Values from experiment

| composition | cell volume V, measured |
|---|---|
| BaGePt (P213, 12 atoms per cell, diffraction) | 307.1 Å³, or 25.59 Å³ per atom |
| K2NiF4 (K2NiF4 type, I4/mmm, 14 atoms per cell, 80 K) | 208 Å³, or 14.86 Å³ per atom |
| RhSb (Pnma, 8 atoms per cell) | 145.9 Å³, or 18.23 Å³ per atom |
| Rb2MnP2S6 (P21/c, 22 atoms per cell, 293 K, diffraction) | 567.8 Å³, or 25.81 Å³ per atom |